{"formula": "orthorhombic Hf₃TaC₂N₂", "sg": "Cmmm", "xc": "DFT-PBEsol", "min. optical phonon freq. at Γ (imag. as negative) [cm⁻¹]": 81.10}
{"formula": "cubic rubidium hexachloroplatinate(IV) (Rb₂PtCl₆)", "sg": "Fm3̄m", "case": "substitutional K impurity at the Rb site, in the growth that favours it most", "xc": "r2SCAN+rVV10 with HSE06 band edges", "defect formation energy ΔHD,q (q = 0, EF = EV) [eV]": 0.13}
{"formula": "rhombohedral RbRuCl₆", "sg": "R3̄m", "xc": "r2SCAN+rVV10", "total magnetic moment per atom [μB/atom]": 0.00}
{"formula": "hexagonal Y₃AgAu₂In₃", "sg": "P6̄2m", "xc": "DFT-r2SCAN", "dNN(Ag–In) [Å]": 2.82, "dNN(Au–In) [Å]": 2.92, "dNN(Y–Au) [Å]": 3.07}
{"formula": "orthorhombic ordered Rb₀.₅Li₀.₅PO₃", "sg": "Fdd2", "xc": "DFT-HSE06", "calculated minimum direct band gap [eV]": 7.19, "calculated Eg^SOC [eV]": 7.19}
{"formula": "monoclinic Rb₄AuICl₂", "sg": "P2/m", "case": "substitutional Br impurity at the Cl site (site 2 of 2), 1 in 8", "xc": "DFT-HSE06", "calculated largest Eg near the Fermi energy [eV]": 3.725, "calculated electronic gap between occupied and empty levels [eV]": 3.725}
{"formula": "orthorhombic iridium diselenide (IrSe₂)", "sg": "Pnma", "experiment": "volume = 19.35 Å³/atom (diffraction)", "xc": "DFT-r2SCAN", "volume per atom [Å³/atom]": 19.8}
{"formula": "trigonal LiTl₂CrCl₆", "sg": "P3̄m1", "xc": "r2SCAN+U+rVV10", "electric field gradient Vzz at Li [×10²¹ V/m²]": 0.046, "asymmetry parameter of the electric field gradient at Li": 0.00, "magnitude of CQ(Li) [MHz]": 0.045, "highest Li NQR frequency [MHz]": 0.022, "electric field gradient Vzz at Tl [×10²¹ V/m²]": 3.98, "asymmetry parameter of the electric field gradient at Tl": 0.00}
{"formula": "Tl4InCl5", "sg": "I4", "xc": "r2SCAN+rVV10", "conduction-band effective mass [m_e]": 0.48}
{"formula": "Al2TiTe5", "sg": "P3m1", "xc": "r2SCAN+rVV10", "volume per atom [Å³/atom]": 29.1}
{"formula": "tetragonal ordered ZnGe₀.₅Si₀.₅P₂", "sg": "I4̄", "case": "substitutional Tb impurity at the Zn site, site 2c at 0 0.5 0.25", "xc": "r2SCAN with HSE06 band edges", "remark": "4f levels left out", "(+1/0) defect level above the top of the valence band [eV]": 1.70, "(+1/0) defect level below the bottom of the conduction band [eV]": 0.19}
{"formula": "tiemannite (mercuric selenide)", "case": "+2% biaxial strain in the (110) plane, other dimensions held", "experiment": "unstrained HgSe (F-43m): highest zone-centre phonon = 132 cm⁻¹ (far-infrared reflectivity)", "xc": "DFT-PBEsol", "remark": "without LO-TO splitting", "highest-frequency Γ mode without LO–TO splitting [cm⁻¹]": 113}